Computed values

Calculations on Ra₃Mg₂Sb₄ (C2/m) with r2SCAN+rVV10 yield a volume of 37 Å³/atom. With r2SCAN, we obtain for YPtZnGe₂ (I-4m2) a volume of 18 Å³/atom. With SCAN+rVV10, we obtain for H₃OBr (R3m) (remark: doubtful: it relaxed to a cell whose proportions differ from the given one's by over 8%) a volume of 12 Å³/atom. Calculations on Ca2AgPtIn4 (Amm2) with HSE06 yield a volume of 24 Å³/atom. With r2SCAN, we obtain for MgLi₂SiS₄ (I-42m) a volume of 20 Å³/atom. With r2SCAN+rVV10, we obtain for K₃IrSn₁₂ (Fm-3) a volume of 34 Å³/atom. With r2SCAN, we obtain for Fe₂CoNi₃ (P4/mmm) a volume of 11 Å³/atom. With PBEsol, we obtain for Sc₃CoGa (P6₃/mmc) a volume of 19 Å³/atom. Calculations on PtTl₂F₆ (P-3m1) (-3% uniaxial strain along [1-100]) with r2SCAN yield a volume of 16 Å³/atom. With r2SCAN, we obtain for a random mixed crystal of Y₀.₇₅Ca₀.₂₅Mn₂Ge₂ (I4/mmm) a volume of 18 Å³/atom. With r2SCAN+D3(BJ), we obtain for ZrMoS₄ (Pm) (+1.5% biaxial strain in the (001) plane) a volume of 20 Å³/atom. Calculations on Fe2Ga (P63/mmc) with r2SCAN yield a volume of 13 Å³/atom. Calculations on GeSn₂ (P3m1) (+3% uniaxial strain along [0001]) with PBEsol yield a volume of 31 Å³/atom. Calculations on MgTiIrIn (F-43m) with r2SCAN yield a volume of 17 Å³/atom. With r2SCAN, we obtain for BaMg3 (Fm-3m) a volume of 30 Å³/atom. Calculations on Ca2PbSi3O9 (P-1) with r2SCAN yield a volume of 13 Å³/atom. Experiment gives Ca2PbSi3O9 (P-1) a volume of 13.24 Å³/atom (diffraction). Calculations on CoPdPt6Si4 (Pm) with PBEsol yield a volume of 14 Å³/atom. With r2SCAN, we obtain for VNbTiRu3 (P4mm) a volume of 15 Å³/atom. Calculations on C12H16Cl2AuN4O2 (P-1) (-0.8% biaxial strain in the (001) plane) with r2SCAN+D3(BJ) yield a volume of 10 Å³/atom. With PET-OMat-S (machine-learned potential), we obtain for Be₂Au (Fd-3m) a volume of 11 Å³/atom. Calculations on ordered Cd₀.₂₅Hg₀.₅Zn₀.₂₅Te (R3m) with r2SCAN yield a volume of 34 Å³/atom. Calculations on RbCdPuS3 (P21/m) with r2SCAN+rVV10 yield a volume of 29 Å³/atom. Calculations on Pt3Ir3GeSi2 (P-62m) with HSE06 yield a volume of 14 Å³/atom. Calculations on Y₂MoTe₃O₁₂ (Pnma) with r2SCAN+rVV10 yield a volume of 14 Å³/atom. Experimentally, it has a volume of 13.95 Å³/atom (298 K, diffraction). Calculations on RbNaCdF₆ (P312) with WC yield a volume of 19 Å³/atom. With r2SCAN+rVV10, we obtain for C₁₂H₁₀MnN₄O₁₀ (C2/c) a volume of 9 Å³/atom. Calculations on MgS (P6₃mc) with PBEsol yield a volume of 23 Å³/atom. Experimentally, MgS (Fm-3m) has a volume of 17.61 Å³/atom (diffraction). Calculations on Ba₂Mg₃Ag₂ (C2/m) with r2SCAN yield a volume of 30 Å³/atom. Calculations on Y₂Ni₃PdGe₄ (P-4m2) with r2SCAN yield a volume of 16 Å³/atom. With r2SCAN, we obtain for HfSe (P6₃/mmc) a volume of 19 Å³/atom. Calculations on YLuTa2N4 (P-3m1) (3 + 3 superlattice) with r2SCAN yield a volume of 12 Å³/atom. Calculations on NaCu₄P₃ (R-3m) with HSE06 yield a volume of 16 Å³/atom.